First-principles data

r2SCAN+U run on tetragonal MoO₂H (space group I4/m) finished: bulk modulus B0 = 58 GPa
DFT (r2SCAN) run on tetragonal Ni₂MgB₂ (space group I4/mmm) finished: bulk modulus B0 = 194 GPa
r2SCAN+rVV10 run on orthorhombic HgMgSe₂ (space group Pmn2₁) finished: bulk modulus B0 = 51 GPa
DFT (r2SCAN) run on monoclinic Pd₃MgAs (space group C2/m) finished: bulk modulus B0 = 123 GPa
PET-OMat-S (machine-learned potential) run on rhombohedral BiMoF₆ (space group R3̄) (remark: doubtful: it relaxed to a cell whose proportions differ from the given one's by over 8%) finished: bulk modulus B0 = 6 GPa
DFT (r2SCAN) run on hexagonal Cu₅Ca (space group P6/mmm) finished: bulk modulus B0 = 104 GPa
MACE-MPA-0 (machine-learned potential) run on trigonal FeBaAsO₆ (space group P312) (remark: not the ground state) finished: bulk modulus B0 = 75 GPa
DFT (r2SCAN) run on O'3-sodium nickel dioxide (space group C2/m) finished: bulk modulus B0 = 131 GPa; vs experimental value: bulk modulus = 119.6 GPa (monoclinic Jahn-Teller distorted layered, 290 K, high-pressure neutron powder diffraction)
DFT (r2SCAN) run on trigonal Si₂CNF (space group P3m1) finished: bulk modulus B0 = 78 GPa
HSE12s run on CaSc2Ir3 (space group P4/mmm) finished: bulk modulus B0 = 140 GPa
DFT (r2SCAN) run on tetragonal FeMn₂Ge₅ (space group P4̄n2) finished: bulk modulus B0 = 85 GPa
DFT (r2SCAN) run on tetragonal CuFeSe₂ (copper iron diselenide) (space group P4̄2m) finished: bulk modulus B0 = 40 GPa
DFT (r2SCAN) run on Sc8Co2Ag (space group Imm2) finished: bulk modulus B0 = 70 GPa
DFT (r2SCAN) run on triclinic TiAlYCaO₆ (space group P1̄) finished: bulk modulus B0 = 203 GPa
DFT-PBEsol run on orthorhombic FeNbO₄ (ferric niobate) (space group Cmmm) (remark: not the ground state) finished: bulk modulus B0 = 190 GPa
MACE-MPA-0 (machine-learned potential) run on orthorhombic Si₆SnC₂Ge₃ (space group Fmm2) finished: bulk modulus B0 = 68 GPa